DFT results

CoSnCl6 [R-3] by N12 => volume per atom 22.8 A^3/atom
cinnabar-type CdTe, -0.5% strain applied along the [1$\bar{1}$00] axis by DFT-PBEsol => volume per atom 30.3 A^3/atom; vs experiment: unstrained CdTe (F-43m): volume 34.01 Å³/atom (diffraction)
monoclinic Rb$_{2}$MgNpS$_{4}$ [P2/m] by r2SCAN+rVV10 => volume per atom 25.9 A^3/atom
orthorhombic ordered Cs$_{0.25}$Na$_{0.75}$I [Cmmm] by r2SCAN+rVV10 => volume per atom 38.9 A^3/atom
CaSn3Te4 [R3m] by r2SCAN+rVV10 => volume per atom 32.0 A^3/atom
monoclinic La$_{4}$Se$_{3}$SCl$_{4}$ [Pm] by DFT-PBEsol => volume per atom 23.9 A^3/atom
trigonal CaTiN$_{2}$ [P3m1] by PET-OMat-S (machine-learned potential) => volume per atom 12.9 A^3/atom; vs experiment: CaTiN2 (Pmmn): volume 13.41 Å³/atom (293 K, diffraction)
cubic LiCu$_{3}$ [Pm$\bar{3}$m] by DFT-HSE06 => volume per atom 12.2 A^3/atom
C22H14N2 [P21/c] by r2SCAN+D3(BJ) => volume per atom 9.1 A^3/atom; vs experiment: volume 9.59 Å³/atom (293 K, diffraction)
ScInS2 [R3m], -3.6% biaxial strain in the (0001) plane by PET-OMAD-S (machine-learned potential) => volume per atom 20.4 A^3/atom
V11Co [Immm] by MEAM (force field) => volume per atom 13.5 A^3/atom
Y2CuAgSn [Amm2], at 6 GPa by DFT-HSE06 => volume per atom 21.1 A^3/atom
Co(SO4)F [P-1] by r2SCAN+U+rVV10 => volume per atom 11.6 A^3/atom
cubic VRhSb [F$\bar{4}$3m], pressurized to 5 GPa by SCAN => volume per atom 17.6 A^3/atom
zinc-blende InSb by DFT-PBEsol => volume per atom 34.7 A^3/atom; vs experiment: volume 34.12 Å³/atom (diffraction)
Sr20BiAu7O32 [I-42m] by r2SCANh => volume per atom 15.2 A^3/atom
Dy2Pt5Si2 [P4/mmm] by DFT-r2SCAN => volume per atom 17.2 A^3/atom
tetragonal Ti$_{4}$MnBi$_{2}$ [I4/mcm] by DFT-PBEsol => volume per atom 19.0 A^3/atom
monoclinic IrSnSe$_{4}$ [C2/m], +0.8% equibiaxial strain in (100) by HSE06+D3(BJ) => volume per atom 21.9 A^3/atom
tetragonal InPd$_{5}$As [P4/mmm] by MACE-MPA-0 (machine-learned potential) => volume per atom 16.7 A^3/atom
orthorhombic Ca$_{3}$Cd$_{2}$ [Immm] by DFT-HSE06 => volume per atom 32.9 A^3/atom
HgZn3Te4 [Pmm2] by PET-OMAD-S (machine-learned potential) => volume per atom 29.5 A^3/atom
tetragonal ordered AlSb$_{0.5}$P$_{0.5}$ [I$\bar{4}$2d] by r2SCAN+rVV10 => volume per atom 24.3 A^3/atom
orthorhombic C6H18AlCl3N2 [No. 62], +2% uniaxial deformation along [100] by r2SCAN+D4 => volume per atom 10.0 A^3/atom; vs experiment: unstrained C6H18AlCl3N2 (Pnma): volume 10.38 Å³/atom (203 K, diffraction)